Calculated properties

| crystal | space group | system | method | remark | highest phonon wavenumber at q = 0 (without LO–TO splitting) [cm^-1] | experiment |
|---|---|---|---|---|---|---|
| BBaKO3 | C2/m | - | r2SCAN | without LO-TO splitting | 1245 | - |
| La2Rh | R-3m | -0.8% (0001) biaxial strain | HSE06 | without LO-TO splitting | 130 | - |
| Al4Co3Fe | P4/mmm | - | r2SCAN | without LO-TO splitting | 403 | - |
| BaF5Sc | C2/c | - | r2SCAN | has imaginary modes; without LO-TO splitting | 502 | - |
| AlAs2Ga5P4 | Pmm2 | - | PBEsol | without LO-TO splitting | 430 | - |
| CaHg3La2 | P4/mmm | - | r2SCAN | without LO-TO splitting | 153 | - |
| Al2OSr6 | Fm-3m | - | HSE06 | without LO-TO splitting | 264 | - |
| B2 RuV | Pm-3m | - | WC | doubtful; without LO-TO splitting | 96 | - |
| ordered Sr0.25Ca0.75F2 | Pm-3m | - | r2SCAN | without LO-TO splitting | 398 | - |
| RuNiAl2 | P4/mmm | - | PBEsol | without LO-TO splitting | 386 | - |
| Pd2AlPb3 | Fmm2 | - | r2SCAN | without LO-TO splitting | 167 | - |
| ordered Mg0.2Cd0.8Te | I-4m2 | - | PET-OMAD-S (machine-learned potential) | without LO-TO splitting | 263 | - |
| germanium(II) selenide (GeSe) | I4/mmm | under an applied pressure of 2 GPa | optB88-vdW | without LO-TO splitting | 190 | GeSe (gamma, hexagonal layered, P63mc) at ambient pressure: highest zone-centre phonon 269 cm⁻¹ (Raman spectroscopy) |
| Ca2MgSbO6 | P21/c | - | r2SCAN | without LO-TO splitting | 698 | - |
| Bi2Mo2O9 | Pbcn | - | r²SCANh | without LO-TO splitting | 1013 | - |
| BiGd2O2 | I4/mmm | +1% strain applied along the [001] axis | MACE-MPA-0 (machine-learned potential) | without LO-TO splitting | 499 | - |
| beta-iron monoboride | - | - | r2SCAN | without LO-TO splitting | 815 | - |
| Ge2O7ScY | C2 | - | r2SCAN | without LO-TO splitting | 913 | - |
| caesium tellurate (Cs2TeO4) | I4/mmm | keeping the Rb2TeO4 lattice | r²SCAN+D3(BJ) | without LO-TO splitting | 800 | - |
| FeHfSi | P4/nmm | - | HSE06 | without LO-TO splitting | 421 | - |
| BeHg6Te7 | R3 | - | PET-OMAD-S (machine-learned potential) | without LO-TO splitting | 408 | - |
| AuCaGa2Pd | I-4m2 | - | PBEsol | without LO-TO splitting | 226 | - |
| SrZnOTe | P63mc | - | r2SCAN | without LO-TO splitting | 584 | - |
| Cs2CdGeCl6 | Fm-3m | - | PET-MAD-S 1.6 (machine-learned potential) | without LO-TO splitting | 266 | - |
| BiCdLi2MgSb | Pmm2 | sheared by +5.4% between the [001] and [100] axes | PET-MAD-S 1.6 (machine-learned potential) | without LO-TO splitting | 312 | - |
| Al8Pt6Si | R-3 | - | PET-MAD-S 1.6 (machine-learned potential) | without LO-TO splitting | 373 | - |
| Mg3Nb2O8 | C2/m | - | r2SCAN | without LO-TO splitting | 853 | - |
| NbMo3 | Immm | at 8 GPa | PET-OMAD-S (machine-learned potential) | without LO-TO splitting | 276 | - |
| RhSbV | F-43m | under an applied pressure of 7.5 GPa | MACE-MPA-0 (machine-learned potential) | without LO-TO splitting | 206 | - |
| AlW2 | P-3m1 | - | EAM (force field) | without LO-TO splitting | 298 | - |
| K3CoF6 | C2/m | - | r²SCAN+U | without LO-TO splitting | 522 | - |
| AgBaBiSr | F-43m | under an applied pressure of 6 GPa | PET-OMat-S (machine-learned potential) | without LO-TO splitting | 113 | - |